Computed values

Q: What does r²SCAN+rVV10 give for In2Li2Se3S (C2)?
A: The density of states effective mass for electrons is 0.26 m0, the effective density of states in the conduction band at room temperature is 3.4e+18 cm^-3, the energy distance from the lowest conduction band to the next is 1.24 eV, the hole mass is 0.81 m0, the valence band DOS mass is 1.2 m0 and the effective valence band density of states (300 K) is 3.4e+19 cm^-3.

Task: estimate the HSE06 hybrid DFT result for TiCu2Al (Fm-3m) (+1.6% biaxial strain in the (001) plane).
Answer: V/N 13.6 Å^3/atom
Experiment gives unstrained TiCu2Al (Fm-3m) a volume of 13.66 Å³/atom (diffraction).

Q: What does PBEsol+DMFT give for Sc incorporated on the Pt sublattice (Sc_Pt) in L12 Pt3Fe (1 in 24) (remark: not the ground state)?
A: The maximum dynamically screened moment of a d shell in the paramagnetic state is 2.832 Bohr magnetons and the max. d-shell μ_inst is 2.985 Bohr magnetons.

Task: estimate the r²SCAN+rVV10 result for W(110) on Ta-ended Ta2N(10−11) (ε-Fe2N structure).
Answer: separation work 5.07 J/m2, metal–substrate work of adhesion Wa (not exceeding 2σ_metal) 5.07 J/m2, θc 72.8 degrees and interface spacing 1.92 Å

Task: estimate the r²SCAN+rVV10 result for BaSb (Pbca).
Answer: Ba 5p electron count per atom (filled states) 6.0, VBM-referenced center of mass of the occupied Ba 5p partial DOS -13.71 eV, Sb 5s electron count per atom (filled states) 1.8, VBM-referenced center of mass of the occupied Sb 5s partial DOS -8.42 eV, Sb 5p electron count per atom (filled states) 4.4 and VBM-referenced center of mass of the occupied Sb 5p partial DOS -1.59 eV

Task: estimate the HSE06 hybrid DFT result for alpha-PbO2-type MnF2.
Answer: computed smallest valence-to-conduction band separation at the same k-point 5.03 eV
When MnF2 (rutile, P42/mnm) is measured, the band gap is 9.0 eV.

Task: estimate the r2SCAN meta-GGA result for intermetallic Y3Ir2Ga2 (Pbcm).
Answer: electronic DOS at the Fermi energy 0.53 per eV per atom

Q: What does r²SCAN+rVV10 give for CdC6O4Cl2·3H2O (C2/c)?
A: The V/N is 10.9 Å^3/atom.
Experimentally, it has a volume of 11.47 Å³/atom (293 K, diffraction).

Q: What does r²SCAN with HSE06 band edges give for Ti on Bi's site in Bi4Ti3O12 (Pc) (site 2a at 0.45 0.25 0.74)?
A: The photoluminescence linewidth at room temperature for recombination of a valence-band hole with the defect in charge state 0 is 0.60 eV.

Q: What does r²SCAN+rVV10 give for a (11-20) slab of cadmium sulfide CdS (P6_3mc) (CdS-terminated, with CdS beneath)?
A: The shift of the outer Cd atoms toward the vacuum, relative to the slab midplane is -0.45 Å and the shift of the outer S atoms toward the vacuum, relative to the slab midplane is 0.16 Å.

Q: What does r²SCAN+rVV10 give for a (01-14) slab of calcium bismuth scandium selenide Ca3Bi2Sc3Se4 (P-3m1)?
A: The vacuum work function is 3.08 eV.

Task: estimate the r²SCAN+rVV10 result for AlAs(110) on top of ZnSiAs2(110), coincidence cell 2 (remark: not checked against measurements).
Answer: valence band discontinuity ΔEv (positive if higher in AlAs) -0.39 eV and conduction band discontinuity ΔEc (positive if higher in AlAs) -0.05 eV

Q: What does r²SCAN+rVV10 give for Cs3KTe4 (Immm)?
A: The E_form is -0.98 eV/atom.

Q: What does r2SCAN meta-GGA give for intermetallic Ag6Cu (C2/m)?
A: The shortest Cu nearest-neighbour distance is 2.747 Å and the longest Cu–neighbour distance in the first coordination sphere is 2.935 Å.

Q: What does r²SCAN+rVV10 shifted to the HSE06 gap give for ErTbNCl3 (C2/m)?
A: The refractive index at 589 nm for light polarized at 24° to a is 2.00, the nb(589 nm) is 2.06 and the n (λ = 589 nm, E at 53° to c) is 2.07.

Task: estimate the r²SCAN+U result for NiB2S4O16 (C2/c).
Answer: Vzz at the Ni nucleus -3.17 ×10²¹ V/m², electric field gradient asymmetry η at the nickel nucleus 0.07, size of the Ni NMR quadrupolar coupling CQ 12.4 MHz, highest nuclear quadrupole resonance frequency of nickel 6.21 MHz, Vzz at the B nucleus 0.35 ×10²¹ V/m² and electric field gradient asymmetry η at the boron nucleus 0.42

Task: estimate the HSE06 hybrid DFT result for the iron antimonide Fe2Sb3 (R-3c) (+0.75% biaxial strain in the (0001) plane).
Answer: electronic DOS in a window of about ±0.2 eV centered on the Fermi energy 0.305 states/eV per atom, spin polarization near EF 13.25 % and largest on-site spin moment 3.075 Bohr magnetons

Q: What does r2SCAN meta-GGA give for InAlWO6 (P-31c)?
A: The 298 K rms displacement ⟨u_c²⟩^(1/2) of oxygen atoms is 0.073 Å and the u_rms of O perpendicular to c at 298 K is 0.069 Å.

Task: estimate the r2SCAN meta-GGA result for the strontium nickel copper phosphide Sr2Ni3CuP4 (P-4m2).
Answer: V/N 15.7 Å^3/atom

Task: estimate the r2SCAN meta-GGA result for intermetallic Ti2CoCu (P4/mmm).
Answer: partial DOS of Ti 3d states at EF per eV and Ti atom 0.69, partial DOS of Co 3d states at EF per eV and Co atom 0.16 and partial DOS of Cu 3d states at EF per eV and Cu atom 0.12

Q: What does DD-RSH-CAM with spin-orbit coupling give for Ba2K2OTe2 (I4/mmm)?
A: The computed difference between the lowest direct and fundamental band gaps (E_dir − Eg) in DD-RSH-CAM is 0.14 eV.

Q: What does HSE06 hybrid DFT give for Ba4Bi2O9 (P-1)?
A: The ε_inf is 4.29, the index of refraction is 2.07, the birefringence is 0.043, the normal-incidence reflectivity from ε∞ is 0.122 and the αel is 32.8 Å³ per formula unit.

Task: estimate the r2SCAN meta-GGA result for SrTeO3 (C2).
Answer: 46 component of the elastic stiffness tensor in Voigt notation 2.4 GPa

Q: What does r²SCAN + spin-orbit coupling give for intermetallic V5CrGa2 (I4/mmm)?
A: The magnetic anisotropy energy density is -0.15 MJ/m³ and the magnetic anisotropy ΔE is -0.026 meV per magnetic atom.

Q: What does r²SCAN+D3(BJ) give for C10H6Tl2F4N4 (C2/m)?
A: The unit-cell parameter c is 6.740 Å, the crystallographic density Dx is 3.480 g/cc, the average nearest-neighbor distance is 1.377 Å, the conventional unit-cell parameter β is 91.08 degrees, the shortest N nearest-neighbour distance is 1.332 Å and the longest N–neighbour distance in the first coordination sphere is 1.359 Å.

Q: What does r²SCAN, averaged at 300 K, over all directions give for gurimite (V2Ba3O8)?
A: The avg. mh* is 3.72 m0.

Task: estimate the r²SCAN+rVV10 result for TbFe(CN)6·4H2O (Cmcm).
Answer: effective electron mass in the a direction 2.3 m0 and me* along b 7.4 m0

Q: What does r2SCAN meta-GGA give for tetragonal YOF (P4/nmm)?
A: The electron Fröhlich parameter αe is 2.67, the electron polaron binding energy Ep is 171 meV, the polaron mass for electrons is 0.95 m0, the hole Fröhlich parameter αh is 5.63 and the average ħω_LO is 62 meV.

Task: estimate the DFT (PBEsol) result for the hafnium zirconium oxide HfZrO4 (P-4m2) (at 5 GPa).
Answer: wavenumber of the lowest-lying optical phonon at the Brillouin zone centre (negative if imaginary) 121.2 cm^-1, mean high-frequency relative permittivity 5.393, Tr(κL)/3 at room temperature 5.962 W/mK, lattice thermal conductivity κ⊥ (normal to c) at room temperature 6.577 W/mK, lattice thermal conductivity κL along c at room temperature 4.732 W/mK and mean κ_lat of the monoisotopic crystal at room temperature 5.975 W/mK

Q: What does r2SCAN meta-GGA give for the N-vacancy pair (N_O–V_O) in monoclinic ZrO2 (remark: N_O–v_O(+6) may not be converged)?
A: The charge-state transition level (6+/4+) referenced to the VBM is 0.47 eV.

Q: What does r2SCAN meta-GGA give for intermetallic Fe5Rh (P4/mmm)?
A: The ρλ along the worst axis is 13.8 ×10⁻¹⁶ Ω m² and the transport spin polarization Pt is 47 %.

Task: estimate the r2SCAN meta-GGA result for the yttrium aluminum germanide YAlGe2 (I4/mmm).
Answer: unscreened Drude plasma frequency ħω_p 4.17 eV, unscreened plasma energy (minimum over polarisation directions) 2.53 eV, first (lowest) plasmon energy 15.78 eV, solar absorptance at zero transmittance 45 %, visible light transmittance of a 10 nm film 17 % and width of the hyperbolic region 0.00 eV